First-principles data

GaAl<sub>2</sub>P<sub>2</sub>N (I-4m2, tetragonal) / PBEsol / heat of formation -0.61 eV/atom
MgZr2I6 (P-3m1) / r2SCAN+rVV10 / heat of formation -1.06 eV/atom
cesium palladium chloride Cs<sub>3</sub>PdCl (R3c, rhombohedral) / r2SCAN+rVV10 / heat of formation -0.82 eV/atom
AuCu I / PBE / heat of formation -0.06 eV/atom; vs measured: formation enthalpy = -0.0932 eV per atom (at 320 K, by liquid tin solution calorimetry)
yttrium ruthenium phosphide YRu<sub>2</sub>P<sub>2</sub> (I4/mmm, tetragonal) / r2SCAN / heat of formation -1.13 eV/atom
MgBeBr4 (C2/m) / rev-vdW-DF2 / heat of formation -1.26 eV/atom
ordered Mg<sub>0.5</sub>Zn<sub>0.5</sub>Se (I-42d, tetragonal) / r2SCAN+rVV10 / heat of formation -1.13 eV/atom
ordered InSb<sub>0.25</sub>P<sub>0.75</sub> (P-43m, cubic) / PBEsol / heat of formation -0.13 eV/atom